TbNi4Au in F-43m; DFT (r2SCAN); lightness (L*): 84; CIELAB red-green coordinate a*: -2; b* (CIELAB color): 7; chroma C*: 8
rhombohedral NaLa6OsI12 in R-3, No. 148, (11-20) face, top layer I, then I; r²SCAN+rVV10; calculated E_g,surf: 0.83 eV
triclinic BaAg2SiTeS3 in P1, No. 1; r²SCAN+rVV10; VBM-referenced center of mass of the occupied Te 5s partial DOS: -11.52 eV; Te 5p orbital occupancy per atom: 4.7; VBM-referenced center of mass of the occupied Te 5p partial DOS: -2.98 eV; S 3p orbital occupancy per atom: 4.9; VBM-referenced center of mass of the occupied S 3p partial DOS: -3.79 eV
tetragonal Pb2ZnF6 in P42/ncm, No. 138; r²SCAN shifted to the HSE06 gap; n(E ⊥ c) at 589 nm: 1.78; refractive index for 589 nm light polarised parallel to the c-axis: 1.75
La2GaAlO6 in P21/c, temperature: 400; Boltzmann equation in r²SCAN; κ_l,avg (400 K, phonon BTE, r2SCAN): 3.97 W/m·K; lattice contribution to the thermal conductivity along the least conducting axis at 400 K, calculated by solving the BTE with the r²SCAN functional: 3.58 W/m·K; max/min LTC anisotropy at 400 K (DFT-r2SCAN + BTE): 1.26; average phonon broadening relative to mode frequency at 400 K from the BTE with the r2SCAN functional: 3.84 %; off-diagonal fraction κ_OD/κ_L at 400 K (BTE, r2SCAN): 23.15 %
orthorhombic distrontium silicide, Al-for-Si substitution; r²SCAN with HSE06 band edges; zero-phonon line for hole capture in charge state -1: 0.60 eV; Franck–Condon shift for hole capture at charge -1: 0.17 eV; mean energy of the phonons coupled to hole capture by a centre of charge -1: 18 meV; lower limit of the Huang-Rhys parameter for hole capture at q = -1: 9.5; classical NMP hole-capture barrier (initial charge state -1): 0.26 eV; PL peak position for radiative hole capture by the -1 charge state: 0.42 eV
Rh2Ir in P-3m1; DFT (r2SCAN); Rh 4d PDOS at E_F (states/eV/Rh atom): 1.07; Ir 5d PDOS at E_F (states/eV/Ir atom): 0.87
tetragonal Ca2Rh3AlSi4 in P-4m2, No. 115, neutral Si-site vacancy (site 1 of 3), 30-atom simulation cell, with respect to the elemental phases; hybrid DFT (HSE06) (remark: doubtful: it includes the strain energy of another functional's geometry); E_f: 1.58 eV
L12 VPt3; DFT (r2SCAN); magnetic moment: 0.34 μB per atom; vs experiment: saturation moment per atom 0.025 μB (4.2 K, high-field magnetization to 150 kOe)
Na3Co(CO3)2Cl in Fd-3; r²SCAN+U; Cl 3p orbital occupancy per atom: 5.8; VBM-referenced center of mass of the occupied Cl 3p partial DOS: -2.01 eV
orthorhombic lanthanum hydroxycarbonate in P212121, No. 19, 300 K; DFT (r2SCAN); wavenumber below which modes carry 50% of the heat in a polycrystal with 100 nm grains: 56 cm^-1; wavenumber below which modes carry 90% of the heat in a polycrystal with 100 nm grains: 181 cm^-1
tetragonal K5AuO2Se in P4/mmm, No. 123; r²SCAN+rVV10; calculated bandgap: 1.49 eV
orthorhombic Ta4V13Cr3B16 in Pmmm, No. 47; DFT (r2SCAN) (remark: the magnetic order is undecided); largest atomic magnetic moment: 2.40 μ_B; μ_0M: 0.03 T; absolute spin polarisation at the Fermi level: 4 %; magnetic energy difference ΔE = E_other − E_FM (lowest-energy other order): -183 meV per magnetic atom
amorphous Zn-Ga-O (cation ratio Zn:Ga = 80:20); r²SCAN+rVV10 (remark: a learned potential made the glass; this method failed its lab check; its conductivities tend to be low); κ at room temperature in the Allen-Feldman model: 0.759 W/m·K; thermal diffusivity D at room temperature: 0.285 mm²/s
CoNi2AuN in P4/mmm; DFT (r2SCAN); Co 3d orbital occupancy per atom: 7.6; cobalt 3d band centre (filled states only, Fermi level at zero): -2.84 eV; Ni 3d orbital occupancy per atom: 8.8; nickel 3d band centre (filled states only, Fermi level at zero): -1.74 eV; Au 5d orbital occupancy per atom: 9.7; gold 5d band centre (filled states only, Fermi level at zero): -4.74 eV
tetragonal RaMn2Sb2 in I4/mmm, No. 139; DFT (r2SCAN); cell volume per atom: 29.3 Å³ per atom
ZrIn2Sb in P4mm; DFT (r2SCAN); principal component of the electric field gradient at the zirconium site: 1.11 ×10²¹ V/m²; (V_xx − V_yy)/V_zz at the Zr site: 0.00; magnitude of the Zr quadrupole coupling constant: 4.72 MHz; highest-frequency Zr NQR line: 1.42 MHz; principal component of the electric field gradient at the antimony site: 21.3 ×10²¹ V/m²; (V_xx − V_yy)/V_zz at the Sb site: 0.00
AlTaO4 in C2/m, Co on Ta's site; r²SCAN with HSE06 band edges; PL FWHM (300 K, hole capture, initial charge -2): 0.60 eV
AlAs1−xPx (x = 0.1875)/Al0.9375Ga0.0625As0.0625P0.9375 heterojunction (substrate: GaAs(001)); HSE06 with spin–orbit coupling; conduction band discontinuity ΔE_c (positive if higher in Al0.9375Ga0.0625As0.0625P0.9375): -0.299 eV; valence band discontinuity ΔE_v (positive if higher in AlAs0.8125P0.1875): 0.207 eV; calculated bandgap of AlAs0.8125P0.1875: 1.959 eV; calculated bandgap of Al0.9375Ga0.0625As0.0625P0.9375: 1.867 eV
orthorhombic K2AgCl2F2 in Cmce, No. 64; r²SCAN shifted to the HSE06 gap; calculated optical absorption onset relative to E_g: 0.26 eV; direct absorption onset at α = 10 μm⁻¹: 2.32 eV; absorption coefficient at 589 nm from direct transitions: 0.26 per μm; ideal PCE at 0.5 μm absorber thickness (direct transitions only): 17.4 %
tetragonal TiMnIr2 in P4/mmm, No. 123; DFT (r2SCAN); maximum sphere-projected spin moment: 3.68 μ_B
hexagonal Pt2Sn3 in P63/mmc, No. 194; DFT (r2SCAN); stiffness matrix element C11: 165 GPa; stiffness matrix element C12: 110 GPa; stiffness matrix element C13: 78.6 GPa; stiffness matrix element C33: 207 GPa; stiffness matrix element C44: 33.4 GPa
Hg2GeSe4 in I-4, electrons; HSE06 with spin–orbit coupling; peak τ-scaled power factor σS²/τ at room temperature: 1.3 ×10¹⁰ W/(m K² s); peak τ-scaled power factor σS²/τ at 600 K: 3.6 ×10¹⁰ W/(m K² s); peak τ-scaled power factor σS²/τ at 900 K: 6.5 ×10¹⁰ W/(m K² s)
rhombohedral LaCoNi2 in R-3m, No. 166; DFT (r2SCAN); cell volume per atom: 17.6 Å³ per atom